First-principles data

Compound & Symmetry & Functional & Heat capacity at constant pressure at 300 K by PBEsol [J/(mol K)] & experiment \\
\hline
xenotime TbPO4 & - & PBEsol, quasi-harmonic to first order, at constant pressure & 101.4 & heat capacity = 105.3 J/(mol K) (298.15 K, fit to adiabatic calorimetry) \\
SrLi4P2 & R-3m & PBEsol, quasi-harmonic to first order, at constant pressure, with the electrons' part, if any & 153.3 & - \\
CaB2C2 & I4/mcm & PBEsol, quasi-harmonic to first order, at constant pressure, with the electrons' part, if any & 70.0 & - \\
Rh3Te4 & C2/m & PBEsol, quasi-harmonic to first order, at constant pressure & 172.9 & - \\
Cu4MgP2 & P42/mnm & PBEsol, quasi-harmonic to first order, at constant pressure, with the electrons' part, if any & 167.3 & - \\
KOH·2H2O & P4mm & PBEsol, quasi-harmonic to first order, at constant pressure, with the electrons' part, if any & 119.7 & - \\
Ga7Zn2Pd4Li5 & P-3m1 & PBEsol, quasi-harmonic to first order, at constant pressure, with the electrons' part, if any & 428 & - \\
Ga2Ir & Cmcm & PBEsol, quasi-harmonic to first order, at constant pressure, with the electrons' part, if any & 72.6 & - \\
Ac3Po4 & I-43d & PBEsol, quasi-harmonic to first order, at constant pressure, with the electrons' part, if any & 181.3 & - \\
InHg3Ni & R-3m & PBEsol, quasi-harmonic to first order, at constant pressure, with the electrons' part, if any & 126.0 & - \\
Mg2Cu2Se2S & R3m & PBEsol, quasi-harmonic to first order, at constant pressure, with the electrons' part, if any & 170.8 & - \\
W3Nb & Fm-3m & PBEsol, quasi-harmonic to first order, at constant pressure & 95.6 & - \\
TiTc2Al & Fm-3m & PBEsol, quasi-harmonic to first order, at constant pressure & 96.0 & - \\
ordered Hf0.5Zr0.5 & P-6m2 & PBEsol, quasi-harmonic to first order, at constant pressure & 25.1 & - \\
LiSi & I41/a & PBEsol, quasi-harmonic to first order, at constant pressure, with the electrons' part, if any & 43.4 & - \\
Nd2SbTe & P4/mmm & PBEsol, quasi-harmonic to first order, at constant pressure, with the electrons' part, if any & 100.0 & - \\
Ga5Ni & I4/mcm & PBEsol, quasi-harmonic to first order, at constant pressure, with the electrons' part, if any & 149.4 & - \\
AuYLa & Pnma & PBEsol, quasi-harmonic to first order, at constant pressure, with the electrons' part, if any & 77.1 & - \\
Cu5ZnAl3 & P-62m & PBEsol, quasi-harmonic to first order, at constant pressure & 216.9 & - \\
Al3Pt2RuTh3 & P-62m & PBEsol, quasi-harmonic to first order, at constant pressure, with the electrons' part, if any & 220.5 & - \\
Sn2La7Sb5 & I4/mmm & PBEsol, quasi-harmonic to first order, at constant pressure, with the electrons' part, if any & 351 & - \\
AlFe4B4 & Immm & PBEsol, quasi-harmonic to first order, at constant pressure, with the electrons' part, if any & 168.3 & - \\
LiMgGa4 & P-6m2 & PBEsol, quasi-harmonic to first order, at constant pressure & 147.0 & - \\
cubic AlLiK2F6 & - & PBEsol, quasi-harmonic to first order, at constant pressure & 226 & - \\